Calculated properties

We ran HSE on TlPaF6 (R-3m) and found that its calculated band gap is 4.7 eV. We ran r²SCAN on ScZrGe2 (P2/c) and found that its calculated band gap is 0.0 eV. We ran r²SCAN on La2Mg2Al15 (R-3m) and found that its calculated band gap is 0.0 eV. When Ni2FeTaO6 (R3) is calculated with HSE, the calculated band gap is 3.6 eV. We ran HSE on KAg3VSe4 (P-43m) and found that its calculated band gap is 1.3 eV. We ran HSE06+D3(BJ) on NbPt2S4Te2 (C2/m) (at the lattice parameters of VPt2S4Te2) and found that its calculated band gap is 0.0 eV. When ordered Hf0.25Zr0.75O2 (I-42m) is calculated with HSE, the calculated band gap is 5.8 eV. We ran DD-r2SCANH on sillimanite (Al2SiO5) and found that its calculated band gap is 9.4 eV. As measured, it has a band gap of 9.1 eV (single crystal, XPS valence edge plus core-level electron energy loss onset).